Simulation summary

Q: What does DFT-r2SCAN give for AlZnSbTe in R3m (remark: signs depend on the cell's orientation)?
A: The second-order non-linear optical coefficient d33 is 71.5 pm/V, the second-order non-linear optical coefficient d22 is -46.5 pm/V and the second-order non-linear optical coefficient d31 is -36.9 pm/V.

Q: What does PBEsol+DMFT give for nickel monoaluminide in C2/m?
A: The maximum PM-phase persistent d-shell moment is 0.052 μB, the largest instantaneous d-electron local moment is 0.946 μB and the quasiparticle mass enhancement factor m*/m_b is 1.182.

Task: estimate the DFT-HSE06 result for PuRb2O5 in P4/mmm.
Answer: theoretical E_gap 2.32 eV

In the lab, Cr3K2Cl2F6 (P21/c) shows a volume of 17.41 Å³/atom (293 K, diffraction).
Task: estimate the r2SCAN+U result for Cr3K2Cl2F6 in P2_1/c.
Answer: mean atomic volume 17.7 Å^3/atom

Q: What does DFT-r2SCAN give for PdNiSrP2 in I-4m2?
A: The principal component of the electric field gradient at the strontium site is -0.92 ×10²¹ V/m², the η_Q(Sr) is 0.00, the magnitude of C_Q(Sr) is 6.79 MHz, the highest NQR transition frequency for Sr is 1.13 MHz, the principal component of the electric field gradient at the nickel site is 1.24 ×10²¹ V/m² and the η_Q(Ni) is 0.00.

Q: What does DFT-HSE06 give for FeLaNaO4 in I4mm?
A: The theoretical E_gap is 0.00 eV.

Q: What does DFT-r2SCAN give for InAgCaF6 in P4_2nm?
A: The theoretical E_gap is 2.50 eV.

Task: estimate the DFT-HSE06 result for SnGeO4 in P2/c.
Answer: theoretical E_gap 3.62 eV

Task: estimate the DFT-r2SCAN result for IrNb3(PO4)6 in R3.
Answer: in-plane (ab) electron effective mass 7.4 m₀ and electron effective mass along the c axis 6.4 m₀

Q: What does SevenNet-l3i5+D3(BJ) (machine-learned potential) give for the MoCs2OF5(100) surface in I4mm (9.7-Å-thick slab)?
A: The γ_surf is 0.21 J m⁻².

Task: estimate the r2SCAN+rVV10 result for CdZnBe2Te4 in I-4.
Answer: E_form -0.47 eV/atom

Task: estimate the DFT-HSE06 result for RbBeTiSe3 in P21/m.
Answer: largest magnitude of the magnetisation integrated over one Ti-centred atomic sphere 0.83 μB

Experimentally, Y2O3 (Ia-3) has a formation enthalpy of -1900 kJ/mol (298 K).
Task: estimate the r2SCAN0 result for monoclinic yttria in C2/m.
Answer: E_form -3.89 eV/atom

Q: What does DFT-HSE06 give for the F_O defect in parawollastonite (calcium metasilicate) in P2_1/c (4e Wyckoff site, (x, y, z) = (0.24, 0.63, 0.01))?
A: The (−/+) defect level above the top of the valence band is 5.01 eV and the (−/+) defect level below the bottom of the conduction band is 1.70 eV.

Task: estimate the DFT-PBEsol result for Ta2MgS6 in Imm2.
Answer: wavenumber of the lowest-lying optical phonon at the Brillouin zone centre (negative if imaginary) -69.66 cm-1

Q: What does r2SCAN+U give for Sc2FeMnO6 in P2_1/m?
A: The net magnetization is 0.00 μB/atom.